{"formula": "lanthanum indium fluoride LaInF6", "sg": "Fm-3m", "case": "S_F, 1/24 substitution", "xc": "r2SCAN meta-GGA", "lattice parameter a [angstrom]": 8.638, "doped-site bond distance d_avg, averaged over the 2 nearest neighbours [angstrom]": 2.740}
{"formula": "Bi3S3O2", "sg": "I4/mmm", "case": "+2.4% biaxial strain parallel to (001)", "xc": "r2SCAN+D3(BJ)", "lattice parameter a [angstrom]": 4.028, "unit cell dimension c [angstrom]": 41.71, "crystal density [g/cm^3]": 7.413, "mean NN distance [angstrom]": 2.419, "minimum distance from Bi to its nearest neighbors [angstrom]": 2.358, "distance from Bi to its farthest first-shell neighbor [angstrom]": 2.862, "expt.": "unstrained Bi3S3O2 (I4/mmm): a = 3.967, c = 41.285 Å (diffraction)"}
{"formula": "platinum silver selenide Pt2AgSe4", "sg": "P2/m", "case": "Cl_Se (next to 1 Ag and 3 Pt), 1/16 substitution", "xc": "r2SCAN meta-GGA", "lattice parameter a [angstrom]": 6.566, "cell parameter along the b axis [angstrom]": 7.501, "unit cell dimension c [angstrom]": 7.161, "doped-site bond distance d_avg, averaged over the 4 nearest neighbours [angstrom]": 2.610, "relative change in volume per atom [%]": 0.191}
{"formula": "Hf3GeO", "sg": "Cmcm", "case": "+1.2% uniaxial strain along [100]", "xc": "r2SCAN meta-GGA", "lattice parameter a [angstrom]": 3.509, "cell parameter along the b axis [angstrom]": 10.91, "unit cell dimension c [angstrom]": 8.391, "crystal density [g/cm^3]": 12.90, "mean NN distance [angstrom]": 2.359, "minimum distance from Ge to its nearest neighbors [angstrom]": 2.700}
{"formula": "γ-lithium aluminate", "xc": "HSE06+D3", "lattice parameter a [angstrom]": 5.101, "unit cell dimension c [angstrom]": 6.181, "expt.": "a = 5.171, c = 6.284 Å (γ)"}
{"formula": "thallium indium bismuth bromide Tl2InBiBr6", "sg": "R3", "xc": "r2SCAN meta-GGA", "lattice parameter a [angstrom]": 8.146, "unit cell dimension c [angstrom]": 20.56}
{"formula": "niobium oxide Nb4O5", "sg": "P42/nmc", "case": "-0.8% biaxial strain parallel to (110)", "xc": "r2SCAN meta-GGA", "lattice parameter a [angstrom]": 6.655, "unit cell dimension c [angstrom]": 4.772, "crystal density [g/cm^3]": 7.098, "mean NN distance [angstrom]": 2.087, "minimum distance from O to its nearest neighbors [angstrom]": 2.073, "distance from O to its farthest first-shell neighbor [angstrom]": 2.197, "expt.": "unstrained Nb4O5 (P42/nmc): a = 6.651, c = 4.814 Å (diffraction)"}
{"formula": "HgPb3Se3Te", "sg": "R3m", "xc": "r2SCAN meta-GGA", "lattice parameter a [angstrom]": 10.24, "unit cell dimension c [angstrom]": 8.551, "crystal density [g/cm^3]": 7.612, "mean NN distance [angstrom]": 2.773, "minimum distance from Pb to its nearest neighbors [angstrom]": 2.837, "distance from Pb to its farthest first-shell neighbor [angstrom]": 3.567}
{"formula": "hexagonal Sb2Te", "sg": "P-3m1", "case": "Ca substituting for Sb (site 1 of 3), 1 in 24", "xc": "r2SCAN+D3(BJ)", "lattice parameter a [angstrom]": 4.300, "unit cell dimension c [angstrom]": 17.81, "doped-site bond distance d_avg, averaged over the 3 nearest neighbours [angstrom]": 3.193, "relative change in volume per atom [%]": -0.044}
{"formula": "scandium niobium nitride Sc3NbN4", "sg": "Cmmm", "xc": "r2SCAN meta-GGA", "lattice parameter a [angstrom]": 6.333, "cell parameter along the b axis [angstrom]": 8.905, "unit cell dimension c [angstrom]": 3.139, "crystal density [g/cm^3]": 5.325, "mean NN distance [angstrom]": 2.211}
{"formula": "Fe-Co-Ni compound FeCoNi4", "sg": "Pmm2", "xc": "r2SCAN meta-GGA", "lattice parameter a [angstrom]": 2.468, "cell parameter along the b axis [angstrom]": 3.535, "unit cell dimension c [angstrom]": 7.406}
{"formula": "barium iridium arsenide BaIr2As2", "sg": "I4/mmm", "xc": "r2SCAN meta-GGA", "lattice parameter a [angstrom]": 4.067, "unit cell dimension c [angstrom]": 12.99, "crystal density [g/cm^3]": 10.38, "mean NN distance [angstrom]": 2.653, "average distance from Ir to its 4 nearest neighbors [angstrom]": 2.459, "expt.": "a = 4.052, c = 12.787 Å (polycrystal, 295 K, powder X-ray diffraction)"}
{"formula": "Pb2Zn2SeTe3", "sg": "P-4m2", "xc": "HSE06 hybrid DFT", "lattice parameter a [angstrom]": 4.435, "unit cell dimension c [angstrom]": 14.24, "crystal density [g/cm^3]": 5.970, "mean NN distance [angstrom]": 2.790}
{"formula": "Ti2GaN MAX phase", "xc": "OFR2", "lattice parameter a [angstrom]": 2.986, "unit cell dimension c [angstrom]": 13.192, "expt.": "a = 3.003 Å (hexagonal)"}
{"formula": "Ta-W compound Ta2W5", "sg": "R-3m", "xc": "r2SCAN meta-GGA", "lattice parameter a [angstrom]": 4.519, "unit cell dimension c [angstrom]": 19.46, "crystal density [g/cm^3]": 18.54, "mean NN distance [angstrom]": 2.735}
{"formula": "In3Ga3Se5Te", "sg": "P3m1", "case": "Cd substituting for In (site 3 of 3), 1 in 9", "xc": "r2SCAN+D3(BJ)", "lattice parameter a [angstrom]": 3.960, "unit cell dimension c [angstrom]": 24.50, "doped-site bond distance d_avg, averaged over the 4 nearest neighbours [angstrom]": 2.656, "relative change in volume per atom [%]": -0.790}